Simulation summary

cubic GaNiPtRh (F-43m), (110) surface plane, 4.2 Å slab / PBEsol+DMFT / electronic specific heat coefficient C<sub>el</sub>/T: 34.736 mJ/(mol K²)
ScTaSbO6 (P42nm) / r²SCAN / E_above_hull: 125 meV per atom / cohesive energy E<sub>c</sub>: 6.20 eV/atom / DOS(E<sub>F</sub>): 0.16 per eV per atom / bare electronic specific heat coefficient γ: 3.33 mJ/(mol K²) / density: 6.73 g cm⁻³ / formation enthalpy with spin-orbit coupling: -2.689 eV/atom
orthorhombic Zr<sub>5</sub>Y (Amm2) / r²SCAN / E_above_hull: 59 meV per atom / cohesive energy E<sub>c</sub>: 5.37 eV/atom / DOS(E<sub>F</sub>): 0.64 per eV per atom / bare electronic specific heat coefficient γ: 9.12 mJ/(mol K²) / density: 6.11 g cm⁻³
rhombohedral Cu<sub>2</sub>Pd<sub>7</sub>Sr<sub>3</sub> (R-3m) / r²SCAN / E_above_hull: 0.0 meV per atom / cohesive energy E<sub>c</sub>: 4.02 eV/atom / DOS(E<sub>F</sub>): 0.35 per eV per atom / bare electronic specific heat coefficient γ: 9.8 mJ/(mol K²) / density: 8.35 g cm⁻³
rhombohedral MgPuSbI (R-3m) / r2SCAN+rVV10 / cohesive energy E<sub>c</sub>: 3.38 eV/atom / DOS(E<sub>F</sub>): 0.45 per eV per atom / bare electronic specific heat coefficient γ: 4.24 mJ/(mol K²) / density: 6.43 g cm⁻³ / formation enthalpy with spin-orbit coupling: -0.878 eV/atom
VTeSe (C2/m) / r2SCAN+rVV10 / E_above_hull: 99 meV per atom / cohesive energy E<sub>c</sub>: 4.03 eV/atom / DOS(E<sub>F</sub>): 0.40 per eV per atom / bare electronic specific heat coefficient γ: 2.79 mJ/(mol K²) / density: 6.01 g cm⁻³ / formation enthalpy with spin-orbit coupling: -0.652 eV/atom
orthorhombic AgCo<sub>7</sub> (Fmm2), (001) in-plane biaxial strain of +1% / PBEsol+DMFT / electronic specific heat coefficient C<sub>el</sub>/T: 165.20 mJ/(mol K²)
cubic double perovskite ReMgBa<sub>2</sub>O<sub>6</sub> / r²SCAN / E_above_hull: 0.0 meV per atom / cohesive energy E<sub>c</sub>: 5.75 eV/atom / DOS(E<sub>F</sub>): 0.40 per eV per atom / bare electronic specific heat coefficient γ: 9.3 mJ/(mol K²) / density: 7.31 g cm⁻³ / formation enthalpy with spin-orbit coupling: -2.707 eV/atom
hexagonal Al<sub>6</sub>YGd (P-6m2) / r²SCAN / E_above_hull: 0.0 meV per atom / cohesive energy E<sub>c</sub>: 4.17 eV/atom / DOS(E<sub>F</sub>): 0.31 per eV per atom / bare electronic specific heat coefficient γ: 5.76 mJ/(mol K²) / density: 4.28 g cm⁻³
AgSn2TeSe2 (Cmc21) / r2SCAN+rVV10 / E_above_hull: 116 meV per atom / cohesive energy E<sub>c</sub>: 3.23 eV/atom / DOS(E<sub>F</sub>): 0.41 per eV per atom / bare electronic specific heat coefficient γ: 5.76 mJ/(mol K²) / density: 6.18 g cm⁻³ / formation enthalpy with spin-orbit coupling: -0.227 eV/atom
orthorhombic BiMoTi (Cmcm) / r2SCAN+rVV10 / E_above_hull: 80 meV per atom / cohesive energy E<sub>c</sub>: 4.61 eV/atom / DOS(E<sub>F</sub>): 0.94 per eV per atom / bare electronic specific heat coefficient γ: 6.63 mJ/(mol K²) / density: 9.24 g cm⁻³ / formation enthalpy with spin-orbit coupling: -0.098 eV/atom
Sr2Bi2O2S3 (C2/m) / r2SCAN+rVV10, harmonic / upper bound over lower bound of the lowest forbidden phonon frequency range (DFT-r2SCAN, 1 if there is none): 1.1 / zero-point energy (ZPE) calculated with r2SCAN: 36.5 meV per atom / phonon entropy at 298 K calculated with r2SCAN: 299.7 J/(mol K)
orthorhombic NbSc<sub>4</sub>P<sub>5</sub> (Immm) / PBEsol+DMFT / electronic specific heat coefficient C<sub>el</sub>/T: 6.68 mJ/(mol K²)
tetragonal Rh<sub>2</sub>NiYB (P4/mmm) / r²SCAN / E_above_hull: 0.0 meV per atom / cohesive energy E<sub>c</sub>: 5.91 eV/atom / DOS(E<sub>F</sub>): 0.05 per eV per atom / bare electronic specific heat coefficient γ: 0.60 mJ/(mol K²) / density: 8.71 g cm⁻³
monoclinic Sn<sub>2</sub>MnSc<sub>2</sub> (C2/m) / r²SCAN / E_above_hull: 60 meV per atom / cohesive energy E<sub>c</sub>: 4.06 eV/atom / DOS(E<sub>F</sub>): 0.43 per eV per atom / bare electronic specific heat coefficient γ: 5.05 mJ/(mol K²) / density: 5.76 g cm⁻³ / formation enthalpy with spin-orbit coupling: -0.504 eV/atom
Sc4TiVCo6 (C2/m) / PBEsol+DMFT / electronic specific heat coefficient C<sub>el</sub>/T: 58.98 mJ/(mol K²)
Ti2Cu3Ga3 (Pmmm) / r²SCAN / E_above_hull: 63 meV per atom / cohesive energy E<sub>c</sub>: 3.98 eV/atom / DOS(E<sub>F</sub>): 0.60 per eV per atom / bare electronic specific heat coefficient γ: 11.36 mJ/(mol K²) / density: 7.36 g cm⁻³
monoclinic AlScN<sub>2</sub> (C2/m) / PBEsol / softest optical mode frequency at q = 0 (negative if unstable): 209.9 cm^-1 / average linear thermal expansion coefficient at room temperature: 5.989 ×10⁻⁶ K⁻¹ / Grüneisen constant γ at room temperature: 1.308 / constant-pressure heat capacity at room temperature: 70.24 J/(mol K) / entropy at 298.15 K: 53.64 J/(mol K)
tetragonal MnCoSr<sub>2</sub>O<sub>6</sub> (I4/mmm) / r2SCAN+U / E_above_hull: 63 meV per atom / DOS(E<sub>F</sub>): 0.47 per eV per atom / bare electronic specific heat coefficient γ: 11.1 mJ/(mol K²) / density: 5.61 g cm⁻³
tetragonal Co<sub>4</sub>WTi<sub>5</sub> (P4/mmm) / r²SCAN / E_above_hull: 39 meV per atom / cohesive energy E<sub>c</sub>: 5.33 eV/atom / DOS(E<sub>F</sub>): 0.64 per eV per atom / bare electronic specific heat coefficient γ: 15.1 mJ/(mol K²) / density: 7.87 g cm⁻³ / formation enthalpy with spin-orbit coupling: -0.296 eV/atom
tetragonal Ti<sub>3</sub>Te<sub>2</sub> (I4/mmm) / r2SCAN+rVV10 / E_above_hull: 75 meV per atom / cohesive energy E<sub>c</sub>: 4.59 eV/atom / DOS(E<sub>F</sub>): 0.68 per eV per atom / bare electronic specific heat coefficient γ: 8.05 mJ/(mol K²) / density: 6.01 g cm⁻³ / formation enthalpy with spin-orbit coupling: -0.636 eV/atom
Hf6AuSn2 (P-62m) / r²SCAN / E_above_hull: 17 meV per atom / cohesive energy E<sub>c</sub>: 5.74 eV/atom / DOS(E<sub>F</sub>): 0.60 per eV per atom / bare electronic specific heat coefficient γ: 12.78 mJ/(mol K²) / density: 12.9 g cm⁻³ / formation enthalpy with spin-orbit coupling: -0.413 eV/atom
tetragonal BiNi<sub>2</sub>Y<sub>5</sub> (I4/mcm) / r²SCAN / heat capacity at constant pressure (T = 300 K): 204.8 J/(mol K) / specific heat (300 K): 0.266 J/g·K / electronic part of the specific heat: 5.6 J/(mol K)
LaMgPd2Ga (I-4m2) / r²SCAN / E_above_hull: 74 meV per atom / cohesive energy E<sub>c</sub>: 4.08 eV/atom / DOS(E<sub>F</sub>): 0.54 per eV per atom / bare electronic specific heat coefficient γ: 6.35 mJ/(mol K²) / density: 7.24 g cm⁻³
Fe-langasite NbFe<sub>3</sub>Sr<sub>3</sub>Si<sub>2</sub>O<sub>14</sub> / r2SCAN+U / vibrational entropy at 50 K: 41 J/(mol K) / vibrational entropy at 100 K: 138 J/(mol K) / vibrational entropy at 200 K: 322 J/(mol K) / vibrational entropy at 298 K: 474 J/(mol K) / vibrational entropy at 600 K: 807 J/(mol K) / vibrational entropy at 1000 K: 1083 J/(mol K)
orthorhombic InSbSe (Pnma) / r2SCAN+rVV10, harmonic, at constant volume / harmonic phonon specific heat C<sub>ph</sub> at 298 K using the r2SCAN functional: 72.3 J/(mol K)
Li (Fm-3m) / r²SCAN / London penetration depth λ<sub>L</sub>: 33 nm / SC coherence length (ξ): 5700 nm / electronic specific heat coefficient γ including electron-phonon enhancement: 1.5 mJ/(K² mol of formula units) / N_↑(E<sub>F</sub>) + N_↓(E<sub>F</sub>): 0.47 per eV per atom / unscreened plasma frequency: 6.9 eV / Fermi velocity v<sub>F</sub> (rms): 0.90 ×10⁶ m/s; vs observed: Li (Im-3m): Sommerfeld coefficient = 1.7 mJ/(mol K²) (low-temperature specific heat), plasma energy = 6.4 eV (Drude fit to optical data)
monoclinic Pt<sub>2</sub>PdB<sub>2</sub> (Cc) / r²SCAN / E_above_hull: 42 meV per atom / cohesive energy E<sub>c</sub>: 5.80 eV/atom / DOS(E<sub>F</sub>): 0.14 per eV per atom / bare electronic specific heat coefficient γ: 1.60 mJ/(mol K²) / density: 14.09 g cm⁻³ / formation enthalpy with spin-orbit coupling: -0.212 eV/atom
Ni5Ge (Cmmm), (010) surface, 10.4 Å film / PBEsol+DMFT / electronic specific heat coefficient C<sub>el</sub>/T: 55.296 mJ/(mol K²)
Cu<sub>2</sub>Al<sub>3</sub> with 4/8 of the Cu sublattice occupied by Co / r²SCAN / volume change on formation from the elements: -0.699 % / heat of formation: -0.383 eV/atom / ΔE vs. competing phases: -0.022 eV/atom
amorphous Ge<sub>14</sub>Sb<sub>20</sub>Se<sub>50</sub>Te<sub>16</sub> / r2SCAN+rVV10 (remark: a learned potential made the glass) / phonon entropy S<sub>ph</sub> (T = 300 K): 5.32 k_B per atom / E<sub>ZPE</sub>: 23.6 meV per atom
orthorhombic Zn<sub>2</sub>Co<sub>2</sub>La<sub>7</sub> (Cmmm) / r²SCAN / E_above_hull: 108 meV per atom / cohesive energy E<sub>c</sub>: 3.68 eV/atom / DOS(E<sub>F</sub>): 1.14 per eV per atom / bare electronic specific heat coefficient γ: 29.5 mJ/(mol K²) / density: 6.37 g cm⁻³